First-principles data

compound  space group  system  method  remark  result  expt.
W4Mo5  I4/mmm  (100) surface, ending in half a plane of Mo over W2Mo  r2SCAN  -  work function 3.0 eV  -
Sr4N2IBr  R-3m  -  r2SCAN+rVV10  -  bulk over shear modulus 1.62; longitudinal sound speed 4.38 km/s; transverse sound speed 2.55 km/s; mean sound speed 2.83 km/s; Debye temperature 286 K; minimum lattice thermal conductivity 0.61 W/(m K)  -
Cu1 Li2 Rb1 S2  I4/mmm  -  HSE06+BSE  -  binding energy of the lowest direct exciton 0.891 eV; energy of the lowest bright exciton 3.418 eV; refractive index at 589 nm with excitons 2.227  -
SiC2N4  Pn-3m  +3% biaxial strain in the (001) plane  PBEsol  -  energy relative to the unstrained cell -0.429 meV/atom; mean in-plane stress, positive in tension -0.254 GPa  -
Ca1 Cu1 Se3 Y1  Cmcm  -  r2SCAN with spin–orbit coupling  -  undoped Seebeck coefficient (600 K) -243 μV/K; undoped Seebeck coefficient (900 K) -223 μV/K  -
Au2AgCuIn2  P-4m2  -  r2SCAN  without LO-TO splitting  highest zone-center phonon frequency 160 cm-1  -
amorphous HfSiO4  -  Ir on Hf's site, mean over sites  HSE06  this method failed its lab check; a learned potential made the glass  transition level above valence band (+1/0) 1.58 eV; transition level below conduction band (+1/0) 4.36 eV; transition level above valence band (0/-1) 2.48 eV; transition level below conduction band (0/-1) 3.46 eV; transition level above valence band (-1/-2) 4.07 eV; transition level below conduction band (-1/-2) 1.87 eV  -
Rh2 Sb1 Sn1  Pmn2₁  -  r2SCAN  -  interband ε2 (3 eV) 14; interband ε2 (5 eV) 12  -
Ti2CuPd5  I4/mmm  -3.6% biaxial strain in the (001) plane, other dimensions held  PBEsol  -  spin polarisation near the Fermi level 32.25 %; energy relative to the unstrained cell 55.82 meV/atom; mean in-plane stress, positive in tension -19.29 GPa  -
LiYbCu2P2  P-3m1  -  r2SCAN  -  field gradient Vzz (Li) 0.02 ×10²¹ V/m²; field gradient Vzz (Cu) 2.96 ×10²¹ V/m²; field gradient's asymmetry (Cu) 0.00; quadrupole coupling size (Cu) 15.8 MHz; highest NQR line (Cu) 7.89 MHz; field gradient Vzz (P) 0.48 ×10²¹ V/m²  -
BiSe2  C2/m  -  r2SCAN+rVV10  -  calculated band gap 1.0 eV  -
Al2 Ga1 N3  P4/nmm  external pressure of 5 GPa  HSE06+BSE  -  refractive index at 589 nm with excitons 2.327  Al2 Ga1 N3 (alloy, P63mc): refractive index 2.174 (film, in the basal plane, prism coupling at 632.8 nm)
LiPd(101̄1) [P6̄m2] deposited on MgI₂(0001) [P3̄m1]  -  -  r2SCAN+rVV10  -  shortest distance across 2.85 Å; interface dipole 0.73 eV  -
Mn1 Ni1 O8 P2  R3  -  r2SCAN+U  -  electrons per atom (filled shells, Ni 3d) 8.2; band centre from the valence band top (filled shells, Ni 3d) -2.74 eV; electrons per atom (filled shells, Mn 3d) 4.8; band centre from the valence band top (filled shells, Mn 3d) -4.85 eV; electrons per atom (filled shells, P 3p) 1.0; band centre from the valence band top (filled shells, P 3p) -5.66 eV  -
SrSn2As2  R-3m  (01-15) surface, ending in SnAs over Sr  r2SCAN+rVV10  -  outer atoms move out from slab middle (As) -0.02 Å; outer atoms move out from slab middle (Sn) -0.34 Å  -
B1 F1 H4 N1 O4 P1  P2₁3  (110) surface plane, terminated by 2 H (out of 3 H) over a half-occupied layer of N₂O₂, H, H (out of 3 H) and H  r2SCAN  -  filled surface states above valence top 0.58 eV; tensile surface stress averaged over directions -0.1 N/m  -
Cr1 Np1 O6 Sr1  P3̄1c  -  r2SCAN shifted to the HSE06 gap  -  refractive index at long wavelengths 2.12; electronic permittivity 4.50; refractive index at 589 nm 2.22; birefringence at long wavelengths 0.301; birefringence at 589 nm 0.359; onset of direct absorption at 1 per μm 2.63 eV  -
Ag1 Al1 Sc1  P6̄2m  -  r2SCAN  -  mean Bader basin volume (Sc) 11.8 Å³; mean Bader basin volume (Ag) 28.1 Å³; mean Bader basin volume (Al) 16.0 Å³  -
Au4 In4 Mg3  Immm  -  r2SCAN  -  states at the Fermi level 0.34 per eV per atom  -
Au1 Pt4 Y1  F4̄3m  -  PBEsol with spin–orbit coupling  -  plasma energy 4.4 eV; root mean square Fermi speed 0.46 ×10⁶ m/s; coupling weighted logarithmic mean phonon energy 6.3 meV; coupling weighted root mean square phonon energy 9.8 meV; lambda times mean square phonon energy 69 meV²; phonon energy below which half of lambda lies 5.8 meV  -
neodymium hexaboride  Pm3̄m  -  r2SCAN  -  bulk modulus 182 GPa  bulk modulus 205 GPa (single crystal, 200 K, ultrasonic)
Ag4 Cl8 Hg1  P1̄  -  r2SCAN+rVV10  -  net magnetic moment 0.0 μB/atom  -
Cu3 O4 Sr1  Pm3̄n  -  r2SCAN  -  formation energy -1.3 eV/atom  -
Mn1 Ni2 Te3  P2₁/m  -  r2SCAN+rVV10  -  calculated band gap with spin-orbit coupling 0.00 eV  -